First-principles data

compound & space group & system & functional & remark & result & lab value \\
\hline
scandium hafnium titanium nitride (ScHf$_{2}$TiN$_{5}$) & Cm & - & hybrid DFT (HSE06) & - & theoretical least direct gap 2.05 eV & - \\
K$_{3}$Ca$_{2}$Cm$_{3}$S$_{8}$ & R$\bar{3}$m & - & DFT (r2SCAN) & - & density 4.78 g/cm³; energy above competing phases 31 meV/atom; cohesive energy 4.75 eV/atom & - \\
Cs2HfF6 & Fm-3m & - & DFT (r2SCAN) & - & density 4.72 g/cm³; energy above competing phases 32 meV/atom; cohesive energy 5.13 eV/atom & - \\
BeO$_{3}$Si & Aem2 & - & hybrid DFT (HSE06) & - & theoretical band gap 7.5 eV & - \\
intermetallic MoRu$_{2}$Al & Fm$\bar{3}$m & - & MACE-MPA-0 (machine-learned potential) & - & lowest optical phonon at the zone centre (negative if imaginary) 107.0 cm⁻¹ & - \\
BF$_{5}$Pb & Cm & - & G0W0@r2SCAN (with r2SCAN's spin-orbit coupling added) & - & theoretical least direct gap by G0W0 with spin-orbit coupling 7.59 eV; theoretical excess of the least direct gap over the band gap by G0W0 with spin-orbit coupling 0.26 eV & - \\
α-germanium monoselenide & Pnma & - & rev-vdW-DF2 & - & volume 23 Å³/atom & volume = 22.91 Å³/atom (diffraction) \\
magnesium mercury oxide (MgHgO$_{2}$) & R$\bar{3}$m & - & r2SCAN+rVV10 & - & density-of-states mass of the electrons 1.84 mₑ; electron mass in the lightest direction 0.36 mₑ; electron mass in the heaviest direction 1.17 mₑ; electrons' distance to the next band at their edge 3.24 eV; density-of-states mass of the holes 4.36 mₑ; hole mass in the lightest direction 1.40 mₑ & - \\
BaO$_{8}$P$_{2}$Sn & C2/m & - & r2SCAN+rVV10 & - & formation energy -2.6 eV/atom & - \\
Li2MnCl4 & R3m & - & r2SCAN+U+rVV10 & - & net magnetic moment 0.0 μB/atom & - \\
nickeline (nickel arsenide) & P6$_{3}$/mmc & - & DFT (PBEsol) & without LO-TO splitting & highest zone-center phonon frequency 298 cm-1 & - \\
sodium titanium chloride (Na$_{2}$Ti$_{3}$Cl$_{8}$) & R3m & - & r2SCAN+rVV10 & - & density 2.83 g/cm³ & - \\
rhodium iridium bismuth antimonide (Rh$_{3}$IrBiSb$_{3}$) & Pm & - & DFT (r2SCAN) & - & shear modulus 57 GPa; Young's modulus 150 GPa & - \\
cesium palladium bismuth sulfide (CsPd$_{5}$BiS$_{2}$) & P4/mmm & - & DFT (PBEsol) & - & volume 20 Å³/atom & - \\
cesium sodium manganese oxide (Cs$_{2}$NaMnO$_{4}$) & P2$_{1}$/m & - & r2SCAN+U & the magnetic order is undecided & net magnetic moment 0.2 μB/atom & - \\
WSSe & R3m & sheet, 4 layers & PET-OMAD-S+D3(BJ) (machine-learned potential) & - & cleavage energy 1.0 J/m2 & - \\